Computed values

When ZrPdGa5 (P4/mmm) is calculated with DFT-r2SCAN, the unscreened plasma energy of free electrons is 5.64 eV, the least unscreened plasma energy over polarisations is 4.05 eV, the lowest plasmon is 14.71 eV, the plasmonic quality −ε1/ε2 at 633 nm is 0.03, the sunlight absorbed by an opaque piece is 35 % and the daylight through a 10 nm film is 20 %.

We ran DFT-HSE06 on interstitial Tl in Rb3Tl2I5 (C2/m) and found that its transition level above valence band (+1/0) is 2.61 eV, its transition level below conduction band (+1/0) is 1.19 eV and its transition level above valence band (0/-1) is 3.21 eV.

When EuPtGe3 (I4mm) is calculated with DFT-r2SCAN, the largest spin moment within a sphere is 6.81 μB.

When ordered Ba0.375Sr0.625 (Cmmm) is calculated with DFT-r2SCAN, the electrons per atom (filled shells, Ba 5p) is 6.0 and the band centre from the Fermi level (filled shells, Ba 5p) is -14.77 eV.

We ran DFT-HSE06 on CaUTaO6 (P-31c) and found that its theoretical least direct gap is 3.61 eV.

When gamma-SeO2 (Pmc2_1) (-1% biaxial strain in the (001) plane) is calculated with rev-vdW-DF2 (remark: doubtful), the hole mass (harmonic mean over directions) is 2.561 m_e.

When Y3HfP4 (Cmmm) is calculated with DFT-r2SCAN, the reflectance (450 nm) is 38 %, the reflectance (550 nm) is 37 %, the reflectance (633 nm) is 33 % and the reflectance (650 nm) is 32 %.

We ran r2SCAN with spin–orbit coupling on free carriers (electrons) in ZrP2 (Pnma) (remark: The undoped crystal's own electrons and holes change the coefficient by 10 μV/K or more up to 10²¹ per cm³ at 300 K, up to 10²¹ at 600 K and up to 10²¹ at 900 K, and the second set's often at heavier doping and lower temperature too. Those values hang on the overlap, and on giving electrons and holes the same relaxation time. r2SCAN can close a real gap. HSE06 gives these bands no gap) and found that its Seebeck coefficient at 600 K (doping 1e+20 per cm³) is -9 μV/K and its Seebeck coefficient at 600 K (doping 1e+21 per cm³) is -18 μV/K.

We ran DFT-r2SCAN on Ga3Si6P3N16 (P1) and found that its volume is 10.7 Å³/atom.

When Zr3Cr2Mn7 (R-3m) is calculated with DFT-r2SCAN, the volume is 16.1 Å³/atom.

When C4H5LiO6 (P2_1) is calculated with r2SCAN+rVV10, the field gradient Vzz (Li) is -0.064 ×10²¹ V/m², the field gradient's asymmetry (Li) is 0.46, the quadrupole coupling size (Li) is 0.062 MHz and the highest NQR line (Li) is 0.032 MHz.

We ran DFT-r2SCAN on Sc2Pd9Sb (P4/mmm) and found that its formation energy is -0.72 eV/atom.

We ran r2SCAN+U on Sr2GdUO6 (Fm-3m) and found that its theoretical least direct gap is 2.53 eV and its theoretical band gap with spin-orbit coupling is 2.36 eV.

We ran DFT-r2SCAN on La2RhIn3 (Pmm2) and found that its field gradient Vzz (Rh) is 14.0 ×10²¹ V/m² and its field gradient's asymmetry (Rh) is 0.31.

When ScRhSe3 (R3c) is calculated with DFT-HSE06, the theoretical least direct gap is 0.86 eV.

We ran DFT-r2SCAN on Y11Ag4In9 (Cmmm) and found that its electrons per atom (filled shells, Y 4d) is 2.1, its band centre from the Fermi level (filled shells, Y 4d) is -2.01 eV, its electrons per atom (filled shells, Ag 4d) is 9.7, its band centre from the Fermi level (filled shells, Ag 4d) is -5.67 eV, its electrons per atom (filled shells, In 5s) is 1.2 and its band centre from the Fermi level (filled shells, In 5s) is -5.84 eV.

We ran DFT-r2SCAN on NaPtVO5 (C2/c) and found that its nearest neighbours (V–O) is 1.72 Å, its nearest neighbours (Pt–O) is 1.97 Å and its nearest neighbours (Na–O) is 2.22 Å.

We ran DFT-HSE06 on the Al self-interstitial in AgAlO2 (P6_3/mmc) and found that its transition level above valence band (+3/+2) is 0.65 eV, its transition level below conduction band (+3/+2) is 2.19 eV, its transition level above valence band (+2/+1) is 1.12 eV and its transition level below conduction band (+2/+1) is 1.72 eV.

When Na2AgNiF6 (P2_1/c) is calculated with r2SCAN+U, the electron mass (along b) is 0.91 m_e and the electron mass (along a) is 2.7 m_e.

We ran DFT-r2SCAN on FeAl3 (Cmcm) (remark: metallic, and in good metals electrons carry most of the heat) and found that its bulk over shear modulus is 1.46, its longitudinal sound speed is 7.45 km/s, its transverse sound speed is 4.46 km/s, its mean sound speed is 4.94 km/s, its Debye temperature is 609 K and its minimum lattice thermal conductivity is 1.6 W/(m K).

We ran r2SCAN+rVV10 on Na3YbAt6 (C2) and found that its volume is 39.7 Å³/atom.

When ordered PbS0.25Se0.5Te0.25 (R3m) is calculated with DFT-r2SCAN, the formation energy is -0.63 eV/atom.

When ZrCoRuSi2 (I-4m2) is calculated with DFT-r2SCAN, the electrons per atom (filled shells, Zr 4d) is 2.9, the band centre from the Fermi level (filled shells, Zr 4d) is -2.60 eV, the electrons per atom (filled shells, Co 3d) is 8.0, the band centre from the Fermi level (filled shells, Co 3d) is -1.84 eV, the electrons per atom (filled shells, Ru 4d) is 7.6 and the band centre from the Fermi level (filled shells, Ru 4d) is -3.03 eV.

When pyrochlore Nd2Zr2O7 is calculated with DFT-r2SCAN, the highest phonon frequency is 763 cm-1, the mean phonon frequency is 319 cm-1, the Debye temperature of the mean phonon frequency is 611 K, the widest phonon gap is 91 cm-1, the zero point energy is 59.2 meV/atom and the isochoric specific heat at 298 K is 0.377 J/(g K). Experimentally, it has a Debye temperature of 514 K (pyrochlore, powder, calorimetric, heat capacity).

When La3Ni7Cu2 (R-3m) is calculated with DFT-r2SCAN, the absorption of a small sphere in water (400 to 700 nm) is 14 μm²/μm³ and the absorption of a small sphere in water (700 to 1350 nm) is 3.9 μm²/μm³.

We ran DFT-r2SCAN on Co3Ir5 (C2/c) and found that its shear modulus is 135 GPa and its Young's modulus is 352 GPa.

When W3B(041) (Cmcm) is calculated with DFT-r2SCAN, the surface energy is 3.33 J/m2.

We ran DFT-r2SCAN on Fr2AgF4 (Cmce) and found that its other spins edge below the valence band top is 0.53 eV and its other spins edge above the conduction band bottom is 2.99 eV.

We ran DFT-r2SCAN on a dilute W solute in NbMn2 (P63/mmc) (remark: it replaces Mn) and found that its heat of solution at saturation is 0.36 eV, its change of volume is 2.0 Å³ per solute atom and its solute moment is 0.5 μB.

When holes in Ag2Mg2TeO6 (C2/m) is calculated with HSE06 with spin–orbit coupling, the highest power factor over relaxation time (300 K) is 7.3 ×10¹⁰ W/(m K² s), the highest power factor over relaxation time (600 K) is 17 ×10¹⁰ W/(m K² s) and the highest power factor over relaxation time (900 K) is 27 ×10¹⁰ W/(m K² s).

We ran DFT-r2SCAN on CuCo2S4 (Fd-3m) and found that its superconducting gap is 0.32 meV, its gap spread is 15 %, its London penetration depth is 95 nm, its coherence length is 100 nm, its Sommerfeld coefficient with phonon enhancement is 16 mJ/(K² mol of formula units) and its states of both spins at Fermi level is 0.63 per eV per atom.

When SrBe4SnO7 (P6_3mc) is calculated with r2SCAN+rVV10, the shear modulus is 126 GPa and the Young's modulus is 313 GPa.